Computed values

TiFePd₄ in Cmmm
functional: DFT-r2SCAN
nearest-neighbour Ti–Pd distance: 2.65 angstrom
nearest-neighbour Fe–Pd distance: 2.66 angstrom

Sc₂Pt₄InSi in Amm2
functional: DFT-r2SCAN
interband contribution to ε2 at 3 eV: 14
interband contribution to ε2 at 5 eV: 11

ZrF₄ in P2₁/c, Nb_Zr center
functional: r²SCAN with HSE06 band edges
unpaired electron number in the q = +1 state: 0.00
unpaired electron number in the q = 0 state: 1

LaNi₄Al₆ in P6̄m2
functional: DFT-r2SCAN
La 5d contribution to N(EF) in states per eV per La atom: 0.78
La 4f contribution to N(EF) in states per eV per La atom: 0.082
Ni 3d contribution to N(EF) in states per eV per Ni atom: 0.49
Al 3p contribution to N(EF) in states per eV per Al atom: 0.30

NbCrN/ZnO(0001̄)
functional: DFT-r2SCAN
interfacial energy: -2.17 J m-2

BaAgTeF in P4/nmm
functional: strained cells' levels (r²SCAN, without spin-orbit coupling)
deformation potential constant for holes: 1.8 eV

SnGeSe2 in Pmn21
functional: r²SCAN+rVV10
F_vib including zero-point energy at 50 K: 21 meV atom⁻¹
F_vib including zero-point energy at 100 K: 14 meV atom⁻¹
F_vib including zero-point energy at 200 K: -13 meV atom⁻¹
F_vib including zero-point energy at 298 K: -52 meV atom⁻¹
F_vib including zero-point energy at 600 K: -215 meV atom⁻¹
F_vib including zero-point energy at 1000 K: -492 meV atom⁻¹

ScCu₂YO₄ in P3̄m1
functional: PET-OMat-S (machine-learned potential)
remark: without LO-TO splitting
highest phonon wavenumber at q = 0 (without LO–TO splitting): 712 cm⁻¹

BaNb₂O₆ in Pmma, (001) surface plane, outermost layer half a layer of O, subsurface O
functional: DFT-r2SCAN
O surface-atom displacement along the outward normal, referenced to the slab center: 0.23 angstrom

CuScS2 in P3m1, Cu on Sc's site
functional: r²SCAN with HSE06 band edges
remark: further charges may be stable
unpaired electron number in the q = -1 state: 1
unpaired electron number in the q = -2 state: 0.00

Sn₂PtSSe₅ in P3m1, under 4 GPa
functional: r²SCAN+rVV10
a: 3.725 angstrom
c: 16.39 angstrom
mass density: 7.249 g/cm3
⟨dNN⟩: 2.600 angstrom
shortest Pt–neighbor distance in the first coordination shell: 2.434 angstrom
distance from platinum to the furthest atom in its first coordination sphere: 2.491 angstrom

Cs₂Rb₂KTlCd₂Ga₂Se₈ in P2₁
functional: DFT-r2SCAN
magnetic moment: 0.00 μ_B/atom

Ce₂Br₅Cl in Pm
functional: r²SCAN+U
saturation magnetisation μ_0M_s: 0.096 T

C₁₁H₁₃N₅O₅ in P1
functional: r²SCAN+rVV10
hole mass 4° off the a-axis: 2.0 m_0
hole mass mh at 8° off the b-axis: 19 m_0

La2Ni2Zn in Immm
functional: DFT-r2SCAN
a: 4.402 angstrom
b lattice parameter: 5.480 angstrom
c: 8.430 angstrom
mass density: 7.522 g/cm3
⟨dNN⟩: 2.710 angstrom
experiment: a = 4.381, b = 5.459, c = 8.605 Å (single crystal, single-crystal diffraction, on the paper's own axes)

Sr0.5Ba0.5TiO3/Pb0.5Ba0.5TiO3 on Pb0.5Ba0.5TiO3(001)
functional: a dielectric-dependent hybrid+SOC
VBO (Sr0.5Ba0.5TiO3 − Pb0.5Ba0.5TiO3): -0.660 eV
computed Eg(Ba₀.₅Sr₀.₅TiO₃): 3.268 eV
computed Eg(Ba₀.₅Pb₀.₅TiO₃): 2.553 eV

β-Ga₂O₃, nearest-neighbor C_O–Be_Ga pair
functional: PBE0
remark: the host may rearrange around C_O(+2)
pair binding energy ((Be_Ga–C_O) (q = +1) formed from Be_Ga (q = -1) + C_O (q = +2), positive if bound): 1.08 eV

B2 AuZn in Pm3̄m
functional: DFT-r2SCAN
optical reflectivity R at 450 nm: 66 %
optical reflectivity R at 550 nm: 65 %
optical reflectivity R at 633 nm: 68 %
optical reflectivity R at 650 nm: 73 %

C₅H₁₀N₂O₇P₂ in P1̄, under 4 GPa
functional: r²SCAN+D4
remark: doubtful
me*: 4.35 m_0

Y3AgGeS7 in P63
functional: DFT-r2SCAN
elastic constant C11: 115 GPa
elastic constant C12: 38.2 GPa
elastic constant C13: 55.9 GPa
elastic constant C33: 80.3 GPa
elastic constant C44: 37.9 GPa

NdAuSn in P6₃mc, (0001) surface plane, outermost layer Nd, subsurface Sn
functional: DFT-r2SCAN
vacuum work function: 3.07 eV

Fr₂AgSbBr₆ in Fm3̄m, Mössbauer signal from 121Sb nuclei
functional: r²SCAN+rVV10
Sb IS vs. InSb: -9.20 mm/s
Sb Mössbauer quadrupole coupling constant e²qQ: 0.00 mm/s

RhSn₂ in I4/mcm, (101) surface plane, outermost layer Sn, subsurface Rh
functional: DFT-r2SCAN
vacuum work function: 4.43 eV

Y₂Au₂Bi in P4/mbm
functional: r²SCAN+rVV10
Y 4d contribution to N(EF) in states per eV per Y atom: 0.54
Au 5d contribution to N(EF) in states per eV per Au atom: 0.042
Bi 6s contribution to N(EF) in states per eV per Bi atom: 0.053
Bi 6p contribution to N(EF) in states per eV per Bi atom: 0.46